Calculated properties

## half-Heusler HfIrSb
HSE06+SOC results
intrinsic thermopower at 900 K with a scattering rate proportional to the density of states: -632 μV/K

## Cs2NiAuBr6 in I4/mmm, #139
r²SCAN+U+rVV10 results
ΔHf: -1.07 eV atom⁻¹

## BaSr4Au2O8 in I4/mmm, K on Ba's site
r²SCAN with HSE06 band edges results
remark: further charges may be stable
(0/−) charge transition level above the VBM: 0.58 eV
(0/−) charge transition level below the CBM: 2.44 eV

## Pb2V2O5(SeO3)2 in P-1, #2
DFT (r2SCAN) results
ΔHf: -1.70 eV atom⁻¹

## CaAg2SnS4 in I222
hybrid DFT (HSE06) results
computed VBM–CBM gap: 1.26 eV

## ZrTiSe4 in P2/m, #10, -3% uniaxial strain along [010]
rVV10 results
volume per atom: 23.8 A^3/atom
expt.: unstrained ZrTiSe4 (P2/m): volume = 23.13 Å³/atom (diffraction)

## MgAuGe in F-43m, #216
DFT (r2SCAN) results
Drude plasma energy ħΩ_p: 6.66 eV
Fermi velocity vF (rms): 9.87 ×10⁵ m/s
bulk resistivity × electron mean free path: 11.5 ×10⁻¹⁶ Ω m²

## orthorhombic Y3TaO7(110)/zircon-type YVO4(100)
r²SCAN+rVV10 with HSE06 band edges results
valence-band edge of Y3TaO7 above that of YVO4: 0.628 eV
conduction-band edge of Y3TaO7 above that of YVO4: 1.24 eV

## TiAs in P-6m2, #187, -1% biaxial strain in the (0001) plane
TPSS results
average DOS within approximately ±0.2 eV of the Fermi level: 0.604 states/eV per atom
mean magnitude of the group velocity on the Fermi surface: 2.841 10⁵ m/s
spin polarisation in the vicinity of the Fermi level: -14.32 %
maximum atom-resolved spin moment: 0.560 μ_B
ΔE vs. the undeformed cell: 2.252 meV atom⁻¹
direction-averaged in-plane stress σip (positive for tension): -1.661 GPa

## CaHgO2 in R-3m, #166, mobile electrons
r²SCAN+SOC results
Seebeck coefficient S at T = 600 K and doping concentration 1e+18 cm⁻³: -706 μV/K
Seebeck coefficient S at T = 600 K and doping concentration 1e+19 cm⁻³: -508 μV/K
Seebeck coefficient S at T = 600 K and doping concentration 1e+20 cm⁻³: -313 μV/K
Seebeck coefficient S at T = 600 K and doping concentration 1e+21 cm⁻³: -134 μV/K

## Cs2KPa2O7 in I4/mmm, #139
DFT (r2SCAN) results
volume per atom: 19.2 A^3/atom

## HfV2SnS8 in Pm, #6, atomically thin sheet, 2 layers
r²SCAN+D3(BJ) results
cleaving energy: 0.39 J/m2

## Li6Si2O7 in P-421m
DFT (r2SCAN) results
r2SCAN Eg w/o SOC: 5.59 eV

## Na3Tm2InSe6 in C2/m, N on Se's site, site 4i at 0.25 0 0.73, in the growth that favours it most
r²SCAN+rVV10 with HSE06 band edges results
defect formation enthalpy with the Fermi energy at midgap: 2.31 eV

## RbF in Pm-3m
DFT (r2SCAN) results
⟨V_Bader⟩(Rb): 22.2 Å^3
⟨V_Bader⟩(F): 16.3 Å^3

## C5H5Br2N3 in Pbcn, #60
r²SCAN+rVV10 results
2p orbital population per C atom (occupied states): 2.5
DOS-weighted average of E − E_VBM over occupied C 2p states: -6.03 eV
1s orbital population per H atom (occupied states): 0.5
DOS-weighted average of E − E_VBM over occupied H 1s states: -7.68 eV
2p orbital population per N atom (occupied states): 3.9
DOS-weighted average of E − E_VBM over occupied N 2p states: -5.43 eV